First-principles data

Formula  Symmetry  Case  Theory  Remark  Result  observed
Tc2RbCs3O8  C2/m, No. 12  -  HSE06 hybrid DFT  -  largest sphere-integrated Tc moment magnitude 0.42 μ_B  -
Co6MoTa  P-6m2, No. 187  -  PBEsol+SOC  -  DOS within ~0.2 eV of EF 1.033 states/eV per atom  -
Ir2BaB2  I4/mmm, No. 139  -  r2SCAN meta-GGA  -  slope of ω(P) for the highest-energy phonon 4.1 cm-1/GPa; Gruneisen parameter of the highest phonon mode 0.69; minimum of −∂ln ωi/∂ln V over modes with ωi ≥ 50 cm-1 0.69; elastic bulk modulus 98 GPa  -
IrNaCs2H6  P-3m1, No. 164  -  r2SCAN meta-GGA  -  stiffness coefficient c11 25.9 GPa; stiffness coefficient c12 9.5 GPa; stiffness coefficient c13 -2.0 GPa; stiffness coefficient c33 48.7 GPa; stiffness coefficient c44 3.2 GPa; stiffness coefficient c14 0.2 GPa  -
ordered W0.25Mo0.75Se2  P-6m2, No. 187  -  rVV10  -  lowest q = 0 optical phonon frequency ν_opt (minus sign if imaginary) 15.53 cm-1  -
Bi3GaAg3Sc  P63/mmc, No. 194  -  r2SCAN+rVV10  -  ρ 9.25 g/cm3; ΔE vs. competing phases 244 meV atom⁻¹; cohesive energy of the solid 3.04 eV/atom; density of states at the Fermi level 0.45 per eV per atom  -
AgYSSe  Cmm2, No. 35  +2.25% uniaxial strain along [010]  vdW-DF-cx  -  volume 22.4 Å³/atom  -
Al3Pt2Ba  Cmcm, No. 63  -  r2SCAN meta-GGA  -  formation energy per atom -0.97 eV/atom  -
NiTlCsSe2  Imm2, No. 44  -  r2SCAN-L  doubtful  directional harmonic mean hole mass ⟨1/mh*⟩⁻¹ 1.789 m_e  -
HoPrH2Br4  P-6m2, No. 187  -  r2SCAN+rVV10  -  splitting of the top two valence bands 0.43 eV  -
ScCu2Sn2  I4/mmm  -  r2SCAN meta-GGA  -  unscreened free-electron (Drude) plasma energy 4.18 eV; lowest bulk plasmon energy 14.51 eV; −ε1/ε2 at 633 nm 0.16; solar absorptance of an opaque sample 43 %; visible light transmittance of a 10 nm film 26 %; spectral extent of optical hyperbolicity 0.00 eV  -
MgSiO2(CO3)  P21  -  r2SCAN+rVV10  -  volume 11.3 Å³/atom  -
Ir3Rh12Mn  P4/mmm, No. 123  -  r2SCAN meta-GGA  -  DOS at the Fermi level (SOC included) 1.08 per eV per atom; cohesive energy with SOC 5.41 eV/atom  -
La4Sn5Si2  P2/m  -  r2SCAN meta-GGA  -  imaginary part of the interband dielectric function at 3 eV 12; imaginary part of the interband dielectric function at 5 eV 8.2  -
Rb2Ni(H2P2O7)2·2H2O  P-1, No. 2  -  r2SCAN+U  -  formation energy relative to the convex hull 0.0 meV atom⁻¹; ρ 2.81 g/cm3  -
fcc Ar  Fm-3m  -  HSE12+SOC  -  computed minimum direct band gap 10.62 eV; median optical excitation energy 17.00 eV  band gap 14.16 eV (limit of the j=3/2 exciton series)
ZnS  P3m1, No. 156  -  r2SCAN meta-GGA  -  volume 19.6 Å³/atom  ZnS (P63mc): volume 19.81 Å³/atom (diffraction)
Co3Ru2Mn  C2/m, No. 12  on the lattice of MnFe2Co3  HSE06 hybrid DFT  -  total magnetic moment per atom 1.95 μ_B/atom  -
Cr2Ti  Fd-3m, No. 227  Hf_Ti center, 1 in 8  PBEsol+DMFT  -  highest long-lived on-site d-electron moment in the paramagnetic (PM) phase 0.120 μ_B; maximum short-time (τ = 0) d-shell moment 1.997 μ_B  -
Mg3Ge2  P43212, No. 96  -  r2SCAN meta-GGA  -  unscreened free-electron (Drude) plasma energy 3.06 eV; lowest unscreened intraband plasma energy over electric-field directions 2.98 eV; lowest bulk plasmon energy 14.45 eV; −ε1/ε2 at 633 nm 0.09; solar absorptance of an opaque sample 35 %; visible light transmittance of a 10 nm film 13 %  -
Nb3SBr3Cl4  P3m1  -  r2SCAN+rVV10  -  formation energy per atom -1.44 eV/atom  -
ordered Ga0.2Al0.8Sb  Imm2, No. 44  -  r2SCAN + spin-orbit coupling  The undoped crystal's own electrons and holes change the coefficient by 10 μV/K or more up to 10¹⁸ per cm³ at 900 K, and the second set's often at heavier doping and lower temperature too. Those values hang on the gap, and on giving electrons and holes the same relaxation time. r2SCAN usually makes a gap too narrow. HSE06 gives these bands a gap of 1.38 eV  undoped electrical conductivity over relaxation time along the a axis at 600 K 0.00020 ×10¹⁸ per Ω m s; undoped electrical conductivity over relaxation time along the a axis at 900 K 0.014 ×10¹⁸ per Ω m s; undoped conductivity σ along lattice vector b divided by scattering time τ at 600 K 0.00013 ×10¹⁸ per Ω m s; undoped conductivity σ along lattice vector b divided by scattering time τ at 900 K 0.0094 ×10¹⁸ per Ω m s; undoped electrical conductivity over relaxation time along the c axis at 600 K 0.00015 ×10¹⁸ per Ω m s; undoped electrical conductivity over relaxation time along the c axis at 900 K 0.011 ×10¹⁸ per Ω m s  -
TlNF  P21/c  -  r2SCAN+rVV10  -  effective hole mass for density of states calculations 12 m_e; effective density of states at the valence band edge at room temperature 1e+21 per cm³; splitting of the top two valence bands 0.00 eV  -
Y3IrPdAgIn3  P3  neutral In vacancy, 27-atom cell, from the pure elements  PET-MAD-S 1.6 (machine-learned potential)  -  energy of formation 1.22 eV  -
Ta2SnSrO7  I-4m2, No. 119  -  r2SCAN meta-GGA  -  refractive index n⊥ for polarisation normal to c 2.230; n (E ∥ c) 2.276  -
Cu3PtSr2  R-3m, No. 166  -  DFT (PBEsol)  -  ab-plane ρ × λ 23.04 10⁻¹⁶ Ω m²; product of resistivity and electron mean free path along the c direction 16.75 10⁻¹⁶ Ω m²; Voigt-Reuss-Hill Poisson ratio ν_VRH 0.369; polycrystalline longitudinal sound velocity 3.590 km/s; speed of sound (shear waves, polycrystal) 1.634 km/s; Debye temperature ΘD from the average sound velocity 207.5 K  -
MgCdHg3S5  R3m  -4.5% biaxial strain in the (10-10) plane  DFT (PBEsol)  -  volume 23.6 Å³/atom  -
GaPd2MgSr  I-4m2, No. 119  -  r2SCAN meta-GGA  -  reflectance at a wavelength of 450 nm 51 %; reflectance at a wavelength of 550 nm 66 %; reflectance at a wavelength of 633 nm 75 %; reflectance at a wavelength of 650 nm 76 %  -
MoWNb3  C2/m, No. 12  -  r2SCAN meta-GGA  -  ρλ product along the least favorable axis 8.90 ×10⁻¹⁶ Ω m²  -
AlTi2C MAX phase  P63/mmc, No. 194  Mg_Ti center, 1 in 16  HSE06 hybrid DFT  -  ΔE_sub 2.73 eV  -
Pt2Li5H9  I4/mcm, No. 140  mobile electrons  r2SCAN + spin-orbit coupling  The undoped crystal's own electrons and holes change the coefficient by 10 μV/K or more up to 10¹⁸ per cm³ at 300 K, up to 10¹⁹ at 600 K and up to 10²⁰ at 900 K, and the second set's often at heavier doping and lower temperature too. Those values hang on the gap, and on giving electrons and holes the same relaxation time. r2SCAN usually makes a gap too narrow. HSE06 gives these bands a gap of 0.78 eV  maximum power factor per unit relaxation time (PF/τ) at room temperature 2.9 ×10¹⁰ W/(m K² s); maximum power factor per unit relaxation time (PF/τ) at 600 K 8.0 ×10¹⁰ W/(m K² s); maximum power factor per unit relaxation time (PF/τ) at 900 K 14 ×10¹⁰ W/(m K² s)  -
Ca2AsH  P-3m1  -  DFT-LDA  -  lowest q = 0 optical phonon frequency ν_opt (minus sign if imaginary) -456.5 cm-1  -